{"compound": "FeNiPd", "space_group": "I4mm", "method": "r²SCAN with spin–orbit coupling", "spin magnetisation [T]": 1.25}
{"compound": "CsCl-type TiRu", "method": "vdW-DF2", "energy of formation [eV per atom]": -0.76, "observed": "formation enthalpy -154 kJ/mol (calorimetry)"}
{"compound": "ordered Ge0.9Si0.1", "space_group": "I-4, tetragonal", "method": "DFT-r2SCAN", "bulk modulus [GPa]": 74}
{"compound": "Pnnm FeSe2(101)/Fd-3m Ge(110) interface", "method": "r²SCAN+rVV10", "work of separation [J/m²]": 1.34, "shortest distance across [Å]": 2.39}
{"compound": "monoclinic ZrO2", "system": "complex formed by a silicon-for-zirconium substitution and a titanium-for-zirconium substitution", "method": "DFT-HSE06", "remark": "the host may rearrange around Si_Zr–Ti_Zr(+3); the host may rearrange around Ti_Zr(+2)", "binding energy (positive if they attract) (Si_Zr(+1) + Ti_Zr(+2) → Si_Zr–Ti_Zr(+3)) [eV]": 0.39}
{"compound": "Cs2Se5", "space_group": "C2/m, monoclinic", "method": "r²SCAN+rVV10", "mean electron mass [electron masses]": 0.52}
{"compound": "ordered Cs0.5Rb1.5InI3", "space_group": "C2/m, monoclinic", "method": "r²SCAN+rVV10", "mean Bader basin volume (Cs) [Å³]": 40.1, "mean Bader basin volume (Rb) [Å³]": 30.8, "mean Bader basin volume (In) [Å³]": 34.9, "mean Bader basin volume (I) [Å³]": 60.0}
{"compound": "C11H8N2S", "space_group": "P2_1, monoclinic", "method": "r²SCAN+rVV10", "hole mass (at 5° from [101]) [m_e]": 4.0, "hole mass (along b) [m_e]": 6.5, "hole mass (at 21° from [10−1]) [m_e]": 14}
{"compound": "Ca2InF7", "space_group": "P2_1/c, monoclinic", "method": "DFT-r2SCAN", "mean Bader basin volume (Ca) [Å³]": 11.4, "mean Bader basin volume (In) [Å³]": 10.7, "mean Bader basin volume (F) [Å³]": 12.9}
{"compound": "CsMo2Br7", "space_group": "I4_1/amd, tetragonal", "method": "r²SCAN+U+rVV10", "bulk modulus [GPa]": 21}
{"compound": "ordered Mg0.5Zn0.5S", "space_group": "P-4m2, tetragonal", "system": "(001) in-plane biaxial strain of +1%", "method": "DD-r²SCANH", "computed band gap [eV]": 4.42}
{"compound": "TbGa3", "space_group": "Pm-3m", "method": "DFT-r2SCAN", "interband ε2 (3 eV)": 14, "interband ε2 (5 eV)": 5.7}